Table 5. Ionization potential of some elements
Element	IE (kJ/mol)
phosphorus (P)	1012
technetium (Tc)	687
gold (Au)	890
tantalum (Ta)	728
potassium (K)	419
Bk	598